DFT (r2SCAN) gives Sr8Rh3TiO16 [I-42m] a mean Bader charge (Sr) of 1.60 e, a mean Bader charge (Rh) of 1.60 e, a mean Bader charge (Ti) of 2.30 e and a mean Bader charge (O) of -1.24 e.
r2SCAN+rVV10 with HSE06 band edges gives Pnma Co2Si(001) on P63/mmc BaAgSb(10-10) (remark: this method failed a lab check: a barrier's change between two metals on one substrate) an electron barrier of 0.582 eV and a hole barrier of -0.227 eV.
DFT (r2SCAN) gives FeW₂₃N₄₈ [C222, #21] a formation energy of -0.23 eV per atom.
DFT (r2SCAN) predicts that the (312) face of potassium tetraperoxoniobate(V) (K₃Nb(O₂)₄) [I4̄2m, #121] (remark: may be polar) has a surface energy of 0.56 J/m².
DFT (r2SCAN) predicts that Sc₃C₂F [Immm, #71] has a states at the Fermi level per eV per atom of its element (Sc 3d) of 0.030, a states at the Fermi level per eV per atom of its element (C 2p) of 0.024 and a states at the Fermi level per eV per atom of its element (F 2p) of 0.001.
r2SCAN with HSE06 band edges gives Er on Li's site in Li2Ti6O13 [C2/m] (remark: further charges may be stable) an emission width at 300 K (hole capture at charge +1) of 0.61 eV.
DFT-PBEsol predicts that 2H-AgGaO2 [P63/mmc] has a volume of 11.9 Å³ per atom. When AgGaO2 (Pna21) is measured, the volume is 13.59 Å³/atom (293 K, diffraction).
r2SCAN+rVV10 gives BiGaCl₄ [C2/c, #15] an electron density of states mass of 1.0 m_e, an effective density of conduction states at 300 K of 2.6e+19 per cm³, a distance to the next conduction band of 0.01 eV, a hole mass of 4.1 m_e, a hole density of states mass of 3.4 m_e and an effective density of valence states at 300 K of 1.5e+20 per cm³.
DFT (r2SCAN) predicts that Pt₃GaB [R32, #155] has a mean Bader charge (Pt) of -0.44 e, a mean Bader charge (Ga) of 0.86 e and a mean Bader charge (B) of 0.47 e.
DFT (r2SCAN) gives Ca₂BiBr [R3̄m, #166] (under uniaxial strain of +2% in the [0001] direction) a lowest optical phonon at the zone centre (negative if imaginary) of 35.25 cm⁻¹.
r2SCANh predicts that cubic GeTe [Fm-3m] has a volume of 26.5 Å³ per atom. As measured, GeTe (Fm-3m) has a volume of 27.16 Å³/atom (diffraction).
r2SCAN+rVV10 predicts that Rb₄CdPu₃S₈ [R3̄m, #166] has a theoretical whole band gap of the insulating spin of 2.76 eV.
revTPSS predicts that β-silver monoiodide has a bulk modulus of 27 GPa. Experimentally, it has a bulk modulus of 24 GPa (B4, 295 K).
DFT (r2SCAN) gives TaCoPd [Cmcm, #63] a sizes of spin moments (with spin-orbit coupling, Co) of 1.31 μB.
r2SCAN+U predicts that La₂CoCrO₆ [P2₁/c, #14] has a bulk modulus of 180 GPa.
perturbation theory (r2SCAN) predicts that CaCuSF [P4/nmm, #129] (temperature: 300, bands: hse06, carriers: electrons, doping: 19) has an electronic permittivity, as AMSET was given it of 5.1.